Simulation summary

DFT-PBEsol gives layered LiCoO2 [#166] (under biaxial strain of -2% in the (10-10) plane) (remark: doubtful) a lattice thermal conductivity along the c axis at 300 K of 9.159 W/(m K). When unstrained LiCoO2 (R-3m) is measured, the thermal conductivity is 4 W/(m K) (polycrystal, 280 K, steady-state).